| Crystal | Space group | System | measured | Functional | Remark | Static dielectric constant ε0 |
|---|---|---|---|---|---|---|
| Ba2LaNbO6 | C2/m, #12 | +2% axial strain in the [010] direction | unstrained Ba2LaNbO6 (C2/m): static permittivity 45 (Hakki-Coleman resonator) | r2SCAN+D3(BJ) | - | 53 |
| CrPSe3S | C2/m | - | - | r2SCAN+rVV10 and PBEsol+U | - | 12 |
| K2YTlI6 | R3, #146 | - | - | DFT-PBEsol | - | 9 |
| K6CoSe4 | P63mc, #186 | - | - | r2SCAN+rVV10 and HSE06 | - | 7 |
| CsKC8N6 | Cm, #8 | - | - | DFT-PBEsol | - | 4 |
| alpha-TeO2 | - | biaxially strained by -3% in the (110) plane | unstrained TeO2 (P41212): static permittivity 23.44 (single crystal) | r2SCAN+D3(BJ) | - | 24 |
| MgCoCrS4 | Imma, #74 | - | - | r2SCAN and HSE06 | - | 10 |
| BaAg2SiSe4 | I-42m, #121 | - | - | r2SCAN and r2SCAN+rVV10 | has imaginary modes | 11 |
| KGaC2O6 | R-3, #148 | using the KAlC2O6 cell parameters | - | DFT-r2SCAN | - | 6 |
| 10H-SiC | P3m1, #156 | +1% axial strain in the [0001] direction | unstrained SiC (6H, P63mc): static permittivity 9.6 (298 K) | DFT-r2SCAN | - | 10 |
| BaAl2As2 | P21/c, #14 | - | - | r2SCAN and r2SCAN+rVV10 | - | 17 |
| BeAl2Se4 | I-4, #82 | - | - | DFT-r2SCAN | - | 8 |
| GeAs4S8 | F-43m | - | - | DFT-r2SCAN | - | 31 |
| ScSbS3 | P21/m | - | - | r2SCAN and r2SCAN+rVV10 | - | 18 |
| PtGeF6 | C2/m, #12 | - | - | r2SCAN and r2SCAN+rVV10 | - | 5 |
| K2S3 | Cmc21 | +2.4% uniaxial strain along [100] | - | DFT-PBEsol | doubtful | 8 |